DFT results

formula  symmetry  system  theory  volume [Å³ per atom]  experimental value
CrN  P63/mmc, #194  uniaxially strained by -3% along [1-100]  GGA-PBEsol  8  unstrained CrN (Fm-3m): volume 8.92 Å³/atom (diffraction)
Sb6O8S  R-3, #148  -  GGA-PBEsol  17  -
Sn2GeTe3  Immm, #71  -  PET-MAD-S 1.6 (machine-learned potential)  31  -
Pb2SnO4  Pbam, #55  -  r²SCAN+rVV10  17  -
SrCaAuBi  F-43m, #216  -  GGA-PBEsol  28  -
Ba2Au7Ga2  C2/m, #12  -  r²SCAN  25  -
YScBiO  P4/nmm  -  r²SCAN+rVV10  22  -
Li4NiPtO6  C2, #5  -  r²SCAN+U  9  -
CoAu2Te5  C2/c, #15  -  r²SCAN+rVV10  26  -
Sn4P5N3  R3, #146  -  GGA-PBEsol  17  -
TaPt6Al  P4/mmm, #123  -  GGA-PBEsol  15  -
orthorhombic BaSi2  -  uniaxially strained by +1.5% along [001]  r²SCAN  30  unstrained BaSi2 (Pnma): volume 29.03 Å³/atom (diffraction)